First-principles data

Formula	Space group	Case	Theory	Remark	Result	expt.
C10H10Cl2N2O	P-1	-	r²SCAN+rVV10	-	N 2p orbital occupancy per atom 3.4; occupied N 2p band center relative to the valence band maximum -4.84 eV; Cl 3p orbital occupancy per atom 5.1; occupied Cl 3p band center relative to the valence band maximum -3.18 eV	-
TaGe2(10-10) (P6222)/NaF(100) (Fm-3m) junction	-	-	r²SCAN+rVV10	-	minimum atom–atom distance between film and substrate 2.12 Å; interface dipole Δ 2.31 eV	-
AgAlGeS4	I-4	-	DFT (r2SCAN)	-	distance to the convex hull 8 meV atom⁻¹; cohesive energy per atom 3.85 eV atom⁻¹; mass density 3.50 g/cm3	-
Bi2(SO4)(TeO3)2	C2/c	self-trapped electron	DFT (r2SCAN)	-	polaron stabilization energy 1.02 eV; Ec − Et 2.77 eV; distortion energy E_dist 1.75 eV; hopping energy barrier E_hop 0.46 eV	-
monoclinic C15H12O2	P21	-	r²SCAN+rVV10	-	electron effective mass m* 2.90 m_0	-
monoclinic LaSe2 (lanthanum selenide)	P21/c	-	GW (G0W0 from r²SCAN)	-	calculated lowest direct bandgap 1.48 eV; Z factor at the valence band edge 0.76; quasiparticle renormalization factor Z at the CBM 0.79; calculated Eg^SOC 0.83 eV; calculated direct gap Eg,dir with spin-orbit coupling included 1.46 eV	LaSe2 (P21/c): band gap 1.06 eV (film, optical transmission)
orthorhombic Fe4AsP	Imma	-	PBEsol+SOC	not the ground state	magnetization M 0.9 μB/atom	-
rhombohedral CsLaTeSe	R3m	-	DFT (PBEsol)	doubtful	directionally averaged hole effective mass (harmonic mean) 0.686 m_0	-
trigonal Hf3ZrSb2P2	P3m1	-	DFT (r2SCAN)	-	σ_abs/V for a small spherical nanoparticle in water at λ = 400–700 nm 13 μm²/μm³; σ_abs/V for a small spherical nanoparticle in water at λ = 700–1350 nm 5.7 μm²/μm³	-
hexagonal TaGe2 (tantalum germanide)	P6222	under +0.75% shear between [0001] and [1-100]	DFT (PBEsol)	-	min. optical phonon freq. at Γ (imag. as negative) 71.44 cm⁻¹	-
ZnIn2SnO6	R3	+2.4% uniaxial strain along [0001], other dimensions held	DFT (r2SCAN)	without LO-TO splitting	highest phonon wavenumber at q = 0 (without LO–TO splitting) 619 cm⁻¹	-
rhombohedral intermetallic Li3Ni3Sn2	R3m	-	DFT (r2SCAN)	-	interband ε2 at 0.5 eV 101; interband ε2 at 0.75 eV 72; interband ε2 at 1 eV 29; interband ε2 at 1.25 eV 14; interband ε2 at 1.5 eV 12; interband ε2 at 2 eV 8.7	-
tetragonal intermetallic VRhAl5	P4/mmm	-	DFT (r2SCAN)	-	magnetization M 0.3 μB/atom	-
Sr2Rh4ZnGe3	P-4m2	-	DFT (r2SCAN)	-	unscreened Drude ħω_p 3.85 eV; lowest unscreened intraband plasma energy over electric-field directions 3.08 eV; lowest plasmon frequency 13.81 eV; localised surface plasmon Q factor (−ε1/ε2) for 633 nm light 0.23; solar absorptance αs (opaque) 40 %; T_vis of a 10 nm film 29 %	-
BaZrF6	Cmme	Zr on Ba's site	r²SCAN with HSE06 band edges	-	(2+/3+) charge transition level above the VBM 0.58 eV; (2+/3+) charge transition level below the CBM 8.13 eV; (+/2+) charge transition level above the VBM 6.46 eV; (+/2+) charge transition level below the CBM 2.25 eV; (0/+) charge transition level above the VBM 7.23 eV; (0/+) charge transition level below the CBM 1.49 eV	-
tetragonal intermetallic CrMn2Pt	P4/mmm	-	DFT (r2SCAN)	-	average interband ε₂ between 800 and 2500 nm 15	-
orthorhombic HfGe (hafnium germanide)	Cmcm	-	DFT (PBEsol)	-	density of states within about 0.2 eV of the Fermi energy 0.309 states/eV per atom; isotropically averaged Drude plasma energy 3.728 eV; direction-averaged ρλ 21.62 10⁻¹⁶ Ω m²; total-energy difference E − E_Fm-3m -63.74 meV atom⁻¹	-
tetragonal ScHfP2 (scandium hafnium phosphide)	I41/amd	-	DFT (r2SCAN)	-	N_3d(EF) of Sc in states/(eV·Sc atom) 0.39; N_5d(EF) of Hf in states/(eV·Hf atom) 0.67; N_3p(EF) of P in states/(eV·P atom) 0.11	-
hexagonal intermetallic Hf3Pt2FeAl3	P-62m	-	hybrid DFT (HSE06)	-	magnetization M 0.1 μB/atom	-
rhombohedral Rb2Na(CO3)2	R-3m	-	DFT (r2SCAN)	-	T_vis of a 10 nm film 97 %; spectral extent of optical hyperbolicity 0.08 eV; average interband ε₂ between 800 and 2500 nm 0.48	-
monoclinic Pd(SeO3)2	P21/c	absolute temperature 300 K	DFT (r2SCAN)	-	phonon thermal conductivity 12 W/(m·K); lattice thermal conductivity κ_pure of isotopically pure material 12 W/(m·K); phonon thermal conductivity for a grain size of 100 nm 6.7 W/(m·K); lattice thermal diffusivity αL 5.8 mm²/s; volumetric specific heat at constant volume 2.10 MJ/(m³ K); anharmonic phonon linewidth as a percentage of phonon frequency (weighted by heat capacity) 1.1	-
Sc4PdNi2Cu	R-3m	-	GAM	-	density of states within about 0.2 eV of the Fermi energy 0.753 states/eV per atom	-
InSnSe3	P-1	-	r²SCAN + SOC	The undoped crystal's own electrons and holes change the coefficient by 10 μV/K or more up to 10²¹ per cm³ at 300 K, up to 10²¹ at 600 K and up to 10²¹ at 900 K, and the second set's often at heavier doping and lower temperature too. Those values, of which some even have their sign reversed, hang on the overlap, and on giving electrons and holes the same relaxation time. r2SCAN can close a real gap. HSE06 gives these bands no gap	intrinsic σ/τ at room temperature 100 ×10¹⁸ per Ω m s; intrinsic σ/τ at 600 K 99 ×10¹⁸ per Ω m s; intrinsic σ/τ at 900 K 98 ×10¹⁸ per Ω m s	-
orthorhombic Cr3B4 (chromium boride)	Immm	-	optB88-vdW	-	average volume per atom 8 A^3/atom	volume 8.20 Å³/atom (diffraction)